Calculated properties

Q: What does GGA-PBEsol give for hexagonal MnCoSi (#189)?
A: The electron-phonon coupling strength in the minority spin channel is 0.71 and the λ$_{tr}$ (minority spin) is 0.73.

Task: estimate the r²SCAN result for the (110) surface of Ba2MgReO6 (Fm-3m) (ending in 2 O over Ba2MgReO2).
Answer: outward shift δz of outer O atoms with respect to mid-slab -0.13 angstrom

Task: estimate the r²SCAN result for tetragonal Mg$_2$SeS (#122) (T = 600 K).
Answer: 50% thermal conductivity accumulation frequency 52 cm-1 and 90% thermal conductivity accumulation frequency 132 cm-1

Q: What does HSE06 give for rhombohedral ZrTiSn$_2$O$_6$ (#146)?
A: The magnetic moment per atom is 0.00 μ_B/atom.

Task: estimate the r²SCAN result for the (110) surface plane of lautite (CuAsS) (#62) (7.1 Å thick film).
Answer: vacuum work function 4.93 eV

Task: estimate the r2SCAN+rVV10 result for the neutral V$_\text{In}$ defect in chalcopyrite InGaSb$_2$ (In-rich conditions).
Answer: defect formation enthalpy ΔH$_f$ 2.30 eV

Q: What does r2SCAN + SOC give for holes in monoclinic Na$_3$In(PO$_4$)$_2$ (#12)?
A: The maximum S²σ/τ at 300 K for abs(S) ≥ 100 μV/K is 7.1 ×10¹⁰ W/(m K² s).

Q: What does r2SCAN+rVV10 give for monoclinic Ba$_2$SrYSe$_4$ (#10)?
A: The interband part of Im ε(ω) at a photon energy of 0.5 eV is 0.12, the interband part of Im ε(ω) at a photon energy of 0.75 eV is 1.4, the interband part of Im ε(ω) at a photon energy of 1 eV is 0.80, the interband part of Im ε(ω) at a photon energy of 1.25 eV is 0.41, the interband part of Im ε(ω) at a photon energy of 1.5 eV is 0.30 and the interband part of Im ε(ω) at a photon energy of 2 eV is 0.19.

Task: estimate the mBEEF result for monoclinic YScAl$_2$N$_4$ (#10) (+2.4% (001) biaxial strain).
Answer: strain energy per atom 17.99 meV/atom and average in-plane stress (tensile positive) 11.42 GPa

Q: What does r2SCAN+rVV10 give for Sb$_2$Se$_3$(100) [Pnma]/Si$_3$Ge(110) [P-4m2] [diamond structure (100)]?
A: The shortest film–substrate distance is 2.23 angstrom and the interfacial dipole shift is 0.15 eV.

Task: estimate the r2SCAN+rVV10 result for the 151Eu Mössbauer spectrum of orthorhombic K$_2$EuI$_4$ (#55).
Answer: Eu Mössbauer shift δ (w.r.t. EuF$_3$) -13.7 mm/s, signed quadrupole coupling constant (QCC) of Eu -6.50 mm/s, principal EFG component V$_{zz}$ at the Eu site -5.17 ×10²¹ V/m² and electric field gradient asymmetry η at the europium nucleus 0.71

Task: estimate the r²SCAN result for orthorhombic TiCu$_7$Al$_5$ (#44).
Answer: principal EFG component V$_{zz}$ at the Ti site 1.05 ×10²¹ V/m², electric field gradient asymmetry η at the titanium nucleus 0.04, magnitude of C$_Q$(Ti) 6.30 MHz and highest nuclear quadrupole resonance frequency of titanium 1.35 MHz

Task: estimate the r2SCAN+rVV10 result for Cs2Ag2ZrSe4 (C222).
Answer: conduction-band effective mass 0.63 m_e

Task: estimate the r2SCAN with the coupling to phonons result for tetragonal CoNi$_4$Zn$_2$Si$_8$ (#119) (spin-orbit: if heavy).
Answer: Sommerfeld constant from r2SCAN with any spin-orbit coupling correction included 13.77 mJ/(mol K²)

Task: estimate the r²SCAN result for the (110) surface plane of tetragonal Sc$_5$BSe$_4$ (#87) (outermost layer Se, subsurface Sc).
Answer: half the trace of the surface stress tensor (tensile positive) 1.6 N/m

Q: What does r²SCAN give for trigonal RuNi$_4$Al$_5$ (#156) (under an applied pressure of 2 GPa)?
A: The average volume per atom is 12.7 Å^3/atom.

Task: estimate the WC result for trigonal Li$_2$Ta$_2$SeS$_3$ (#156).
Answer: average volume per atom 16.0 Å^3/atom

Task: estimate the r²SCAN result for hexagonal Zr$_3$Ti$_3$CoAs$_2$ (#189).
Answer: principal EFG component V$_{zz}$ at the As site -3.02 ×10²¹ V/m², electric field gradient asymmetry η at the arsenic nucleus 0.00, magnitude of C$_Q$(As) 22.7 MHz and highest nuclear quadrupole resonance frequency of arsenic 11.4 MHz

Task: estimate the r2SCAN+rVV10 result for TaNi$_2$(001) [I4/mmm]/B$_4$C(010) [Cm].
Answer: shortest film–substrate distance 1.84 angstrom and interfacial dipole shift 0.68 eV

Q: What does r2SCAN + SOC give for cubic Tl$_2$UZrO$_6$ (#225)?
A: The valence-band spin splitting Δ$_v$ is 0.00 meV, the k-linear spin-splitting coefficient of the valence band is 0.00 eV Å, the conduction-electron spin splitting is 0.00 meV and the conduction-band spin-splitting coefficient α is 0.00 eV Å.

Task: estimate the r²SCAN result for the (20-1) surface plane of monoclinic LaY$_2$Ni$_4$Zn$_2$ (#12) (outermost layer a half-occupied layer of La, subsurface Y).
Answer: outward shift δz of outer La atoms with respect to mid-slab -0.22 angstrom

Q: What does r²SCAN give for orthorhombic LaPd$_2$CuGa$_2$ (#65)?
A: The elastic tensor component C$_{11}$ is 174 GPa, the elastic tensor component C$_{12}$ is 73.6 GPa, the elastic tensor component C$_{13}$ is 92.4 GPa, the elastic tensor component C$_{22}$ is 154 GPa, the elastic tensor component C$_{23}$ is 101 GPa and the elastic tensor component C$_{33}$ is 194 GPa.

Task: estimate the r2SCAN+U shifted to the HSE06 gap result for monoclinic Li$_4$MnSiO$_6$ (#5).
Answer: long-wavelength refractive index 1.98, high-frequency dielectric constant 3.91, RI at 589 nm 2.04, long-wavelength birefringence 0.145, 589 nm birefringence 0.169 and Abbe number (ν$_d$) 22

Q: What does an estimate of Ce³⁺'s light (PBEsol ΔSCF and a learned potential's force constants) give for orthorhombic La$_2$ZrO$_5$ (#62)?
A: The Ce(III) luminescence Stokes shift (est.) is 0.56 eV and the estimated FWHM of each of the two Ce³⁺ emission bands at 300 K is 317 meV.